Calculated properties

Experiment gives BP (F-43m) a volume of 11.77 Å³/atom (diffraction). With GGA-PBE, we obtain for zinc-blende BP (F-43m) a volume of 11.7 Å³ per atom.
With GGA-PBE, we obtain for zinc-blende AlP ((001) in-plane biaxial strain of -1.5%) a volume of 20.5 Å³ per atom.
With HSEsol, we obtain for FrKAu2Cl6 (I-4m2) a volume of 29.5 Å³ per atom.
With PET-OMAD-S (machine-learned potential), we obtain for cubic perovskite CaCsF<sub>3</sub> (Pm-3m, cubic) a volume of 18.1 Å³ per atom.
In experiments on Ta (Im-3m), the volume is 18.06 Å³/atom (diffraction). With LDA, we obtain for Ta (Im-3m) a volume of 17.1 Å³ per atom.
When MoLa2O6 (I-42m) is measured, the volume is 14.85 Å³/atom (diffraction). Calculations on tetragonal MoLa<sub>2</sub>O<sub>6</sub> (I-42m, tetragonal) with r²SCAN+D4 yield a volume of 16.4 Å³ per atom.
Calculations on hexagonal TiWC<sub>2</sub> (P-6m2, hexagonal) with SevenNet-0 (machine-learned potential) yield a volume of 10.6 Å³ per atom.
When unstrained ZrTe (P-6m2) is measured, the volume is 23.68 Å³/atom (diffraction). Calculations on WC-type ZrTe (uniaxial [0001] strain of -1.2%) with r²SCAN+SOC yield a volume of 24.2 Å³ per atom.
In the lab, AuSr (P21/m) shows a volume of 29.10 Å³/atom (diffraction). With r²SCAN, we obtain for cubic AuSr (Fm-3m, cubic) a volume of 32.0 Å³ per atom.
Experimentally, unstrained TiC (Fm-3m) has a volume of 10.13 Å³/atom (diffraction). Calculations on rock-salt TiC (Fm-3m) (+1.6% biaxial strain in the (001) plane) with GFN1-xTB (tight binding) yield a volume of 10.0 Å³ per atom.
Experiment gives unstrained SiC (F-43m) a volume of 10.35 Å³/atom (diffraction). With GFN1-xTB (tight binding), we obtain for 3C-SiC (F-43m, cubic) (uniaxial [111] strain of +4.5%) a volume of 11.6 Å³ per atom.
With r²SCAN, we obtain for tetragonal GaCoRh<sub>2</sub> (P4/mmm, tetragonal) a volume of 13.2 Å³ per atom.
With r²SCAN, we obtain for tetragonal FeRa<sub>3</sub>O<sub>5</sub> (I422, tetragonal) a volume of 18.8 Å³ per atom.
Calculations on AgNi3O4 (Cmmm) with r²SCAN+U yield a volume of 9.9 Å³ per atom.
With r²SCAN, we obtain for CuSn2As2 (R-3m) a volume of 22.7 Å³ per atom.
Calculations on RbCo2Sb2 (I4/mmm) with r²SCAN+rVV10 yield a volume of 24.9 Å³ per atom.